Calculated properties

Sr2RhHfO6 (space group Fm-3m) by r2SCAN => plasma energy ħω_p 2.01 eV, RMS Fermi velocity 2.50 ×10⁵ m/s, ρ0 × λ 31.2 ×10⁻¹⁶ Ω m², transport spin polarization -100 %
C12H18Cd2Cl4N6Te2 (space group P-1) by B3PW91 => calculated smallest valence-to-conduction band gap at the same k-point 3.216 eV
BaPd2Ge (space group R-3m) by PBEsol => frequency of the lowest Γ-point optical mode (negative values denote imaginary frequencies) 54.03 cm-1, e-ph resistivity at 300 K (I ∥ ab) 13.11 μΩ cm, phonon-induced electrical resistivity in the c direction at 300 K 169.3 μΩ cm, electron-phonon coupling constant λ 0.517, average distance an electron travels between collisions at 300 K 6.120 nm
Ti3GaAl2 (space group Cmmm) by r2SCAN => C44 122 GPa, C55 122 GPa, C66 75.4 GPa
Co(0001) on top of ilmenite-type MgTiO3(10−14) by r²SCAN+rVV10 (remark: this method failed a lab check: a work of adhesion's change between two substrates) => interfacial work of separation 1.20 J/m², interfacial work of adhesion (bounded above by 2γ of the metal) 1.20 J/m², contact angle 122 deg
Gd4Ni13C4 (space group Cmmm) by r2SCAN => C11 274 GPa, C12 141 GPa, C13 101 GPa, C22 258 GPa, C23 110 GPa, C33 271 GPa
NaSr3RuO6 (space group R-3c) by r2SCAN => energy above the convex hull 0.0 meV per atom, cohesive energy Ec 5.14 eV/atom, density 5.20 g/cc
TlIrO3 (space group R-3) by HSE06 => magnitude of the largest Ir magnetic moment within atomic spheres 0.63 μ_B
HfMoS4 (space group Pm) by HSE06+D3(BJ) => ΔEf -1.21 eV/atom
Rb3NaU3Se8 (space group C2/m) by r²SCAN+rVV10 => me* (DOS) 5.6 m_0, effective conduction band density of states (300 K) 3.3e+20 cm^-3, energy of the next same-spin conduction band above the lowest conduction band 0.00 eV, energy distance to the bottom of the conduction band of opposite spin 1.08 eV, hole mass 11 m_0, valence band DOS mass 5.7 m_0
TaMnPd6 (space group P4/mmm) by r2SCAN => frequency of the lowest Γ-point optical mode (negative values denote imaginary frequencies) 85.39 cm-1
non-crystalline Al25Hf12.5O62.5 (at.%), Al_Hf defect by HSE06 (remark: this method failed its lab check; a learned potential made the glass; the carrier often lies away from the defect) => CTL standard deviation across sites, (0/-1), relative to E_VBM 0.15 eV
tellurium (space group P3121), -1.2% uniaxial strain along [0001] by TPSSh => volume per atom 35.4 A^3/atom; vs expt.: unstrained Te (P3121): volume = 33.94 Å³/atom (diffraction)
BaCaPtSi3 (space group Fmmm) by r2SCAN => average Bader volume per Ba atom 24.9 Å³, average Bader volume per Ca atom 15.2 Å³, average Bader volume per Pt atom 29.7 Å³, average Bader volume per Si atom 23.4 Å³
Au2CuSiTe4 (space group I-4) by PET-OMat-S (machine-learned potential) (remark: without LO-TO splitting) => highest Γ-point phonon frequency 304 cm-1
TbRh3B2 (space group P6/mmm) by r2SCAN => closest Rh–B contact distance 2.20 Å, closest Tb–B contact distance 3.11 Å
stillwellite-type barium borophosphate by r2SCAN => mean Ba on-site force constant 101 N/m, mean B on-site force constant 479 N/m, mean P on-site force constant 1036 N/m, mean O on-site force constant 370 N/m
Cd5SSe4 (space group I4/mmm) by HSEsol => calculated VBM–CBM gap 0.30 eV
MgHg3ZnTe5 (space group R3m), at 1.5 GPa by HISS => calculated VBM–CBM gap 1.01 eV
TaNb14Pd (space group Cmmm) by r2SCAN => Ta-5d N(EF) per eV per Ta atom 1.01, Nb-4d N(EF) per eV per Nb atom 0.96, Pd-4d N(EF) per eV per Pd atom 0.25
SnGeO3 (space group R-3), at 300 K by r²SCAN+rVV10 => median free path ℓ of the phonons that carry heat 200 nm, v_median of heat-carrying phonons 3.2 km s⁻¹, κ-weighted median phonon relaxation time 57 ps
LiTiTe2 (space group P-3m1) by r²SCAN+SOC => magnetic moment per atom 0.25 μB/atom
cubic potassium tantalum oxide by r²SCAN, corrected for spin-orbit coupling => ΔEf -2.92 eV/atom; vs expt.: formation enthalpy = -1408 kJ/mol (perovskite, powder, calorimetry)
Ni4PdPt (space group P4/mmm) by r2SCAN => ΔEf -0.04 eV/atom
BaPdPtSn2 (space group P4/nmm) by r2SCAN => density 9.24 g/cc
Fm-3m MgS(100)/I-42d SiO2(100) stack by r²SCAN+rVV10 with HSE06 band edges => VBO (film relative to the substrate) 3.02 eV, CBO (film relative to the substrate) -0.973 eV
PtSbSe (space group P213) by r2SCAN => superconducting gap Δ 0.13 meV, relative width of the superconducting gap distribution 56 %, London penetration depth λL 72 nm, SC coherence length (ξ) 460 nm, phonon-enhanced Sommerfeld coefficient 5.1 mJ/(K² mol of formula units), total DOS at the Fermi level (both spins) 0.48 per eV per atom
SiC, N migration by the interstitial mechanism, 4H, charge -1 by RPA+ on r²SCAN's orbitals (remark: this method missed its lab check) => migration barrier in the (0 0 1) plane 2.52 eV
Ta6Nb5Ir (space group Immm) by r2SCAN => density of states at the Fermi level with spin-orbit coupling 0.94 per eV per atom, E_coh with spin-orbit coupling 7.12 eV/atom
Ca2Mg2GeSi (space group P4mm), V_Mg defect, in the growth that favours it most by r²SCAN with HSE06 band edges => midgap formation energy 1.32 eV
Tl2CuPu3O12 (space group C2/m) by r2SCAN => me*[100] 2.1 m_0, electron effective mass along [010] 3.7 m_0
TiRhIrZn (space group F-43m), (100) surface, ending in half a plane of TiZn over RhIr by r2SCAN => mean in-plane tensile surface stress 4.3 N/m